compound	space group	case	functional	remark	result	experimental value
antimony (Sb)	Imm2, #44	-	r2SCAN+rVV10	-	mean atomic volume 34 Å3/atom	Sb (R-3m): volume 30.14 Å³/atom (diffraction)
Hf2V2C3	C2/m, #12	-	r2SCAN	-	principal component of the electric field gradient at the hafnium site 13.0 ×10²¹ V/m²; Hf quadrupolar asymmetry parameter ηQ 0.00; absolute value of the nuclear quadrupole coupling constant of hafnium 1056 MHz; highest zero-field quadrupole resonance frequency of the Hf nuclei 226 MHz; principal component of the electric field gradient at the vanadium site -7.07 ×10²¹ V/m²; V quadrupolar asymmetry parameter ηQ 0.40	-
Nb2V3Al	R-3m	-	PBEsol	-	formation energy from the elements -0.1 eV per atom	-
SrSn2S4	Pnma, #62	-	r2SCAN+rVV10	has imaginary modes	most negative vibrational frequency of the lattice -22 cm⁻¹; largest phonon frequency in the Brillouin zone 381 cm⁻¹; highest Γ-point LO phonon wavenumber 380 cm⁻¹	-
CeRh2B2C	I4/mmm	-	r2SCAN	-	mean Bader atomic volume of cerium 17.9 Å3; mean Bader atomic volume of rhodium 16.0 Å3; mean Bader atomic volume of boron 5.5 Å3; mean Bader atomic volume of carbon 14.2 Å3	-
YPd2Al	P6_3/mmc, #194	-	r2SCAN	-	stiffness matrix element C11 175 GPa; stiffness matrix element C12 101 GPa; stiffness matrix element C13 78.9 GPa; stiffness matrix element C33 154 GPa; stiffness matrix element C44 37.6 GPa	-
TlAl(CO3)2	R-3, #148	-	r2SCAN	-	occupation n_6s per Tl atom 1.9; mean energy of the filled thallium 6s states measured from the valence band edge -2.20 eV; occupation n_6p per Tl atom 0.4; mean energy of the filled thallium 6p states measured from the valence band edge -3.05 eV; occupation n_3p per Al atom 0.8; mean energy of the filled aluminum 3p states measured from the valence band edge -6.54 eV	-
Ga3NPSb	P3m1, #156	sheared by +1.5% between the [0001] and [11-20] axes	r2SCAN	-	lowest optical phonon frequency at Γ (imaginary shown as negative) 49.46 cm⁻¹	-
V2IrPd	P4/mmm, #123	-	r2SCAN	-	absolute value of the nuclear quadrupole coupling constant of palladium 37.8 MHz; highest zero-field quadrupole resonance frequency of the Pd nuclei 11.3 MHz	-
Li2PbSiSe2S2	C2	-	r2SCAN	-	mean atomic volume 22 Å3/atom	-
YSbBr6	C2, #5	-	r2SCAN+rVV10	-	mean atoms-in-molecules (AIM) charge on Y 2.08 e; mean atoms-in-molecules (AIM) charge on Sb 1.43 e; mean atoms-in-molecules (AIM) charge on Br -0.58 e	-
strontium hexafluorotitanate (SrTiF6)	R-3m, #166	-	r2SCAN	-	lowest optical phonon frequency at Γ (imaginary shown as negative) -47.12 cm⁻¹; average electronic part of the relative permittivity 2.518; n_avg (long-wavelength limit, mean over directions) 1.587	-
BeCdO2	I-42d, #122	-	PBEsol	-	mean atomic volume 10 Å3/atom	-
ScHfIn4	F-43m, #216	-	PBEsol	-	calculated band gap 0.0 eV	-
CdBeSe2	Pmn2_1, #31	-	r2SCAN	-	position of the strongest Raman peak 166 cm⁻¹; percent area of the most intense Raman band 45; differential Raman cross section per unit volume of the strongest line 740 ×10⁻⁹ per cm per sr; combined scattering efficiency of all Raman-active modes 1600 ×10⁻⁹ per cm per sr; average electronic dielectric constant 6.15	-
Cs5Nb2S4Cl9	Immm, #71	O_Cl defect, 8l site at (0, 0.25, 0.13)	HSE06	-	acceptor level (−/0) above Ev 1.04 eV; acceptor level (−/0) below Ec 1.64 eV	-
Li3BiSe4	I-42m, #121	-	r2SCAN+D3(BJ)	-	hole eff. mass (directional harmonic avg.) 0.493 mₑ	-
CsK2CaBr5	Immm, #71	-	r2SCAN+rVV10	-	energy above the convex hull 38 meV/atom; atomisation energy per atom 3.46 eV per atom; volumetric mass density 3.20 g cm⁻³	-
chalcopyrite AgInTe2(110)/cubic InSb(110) heterointerface	-	-	r2SCAN+rVV10	not checked against measurements	Ev(film) - Ev(substrate) -0.28 eV; Ec(film) - Ec(substrate) 0.23 eV	-
chromium antimonate (CrSbO4)	Cmmm, #65	-	r2SCAN+U	-	bulk modulus B 222 GPa	-
R-3m Al4C3(0001) on Pnma LaYO3(110)	-	-	r2SCAN+rVV10	-	work of separation per unit area 1.28 J/m^2; shortest distance across the interface 1.83 Å; interfacial dipole 1.94 eV	-
Cu2MoO4	Fddd, #70	hole trapped by its own lattice distortion	r2SCAN	no self-trapped carrier was found	polaron self-trapping energy 0.00 eV	-
(100)-oriented Zn2VN3 surface	Cmc2_1, #36	-	r2SCAN	-	E_surf 1.1 J/m^2	-
MgRuIrSn	F-43m, #216	-	rSCAN	-	calculated band gap 0.0 eV	-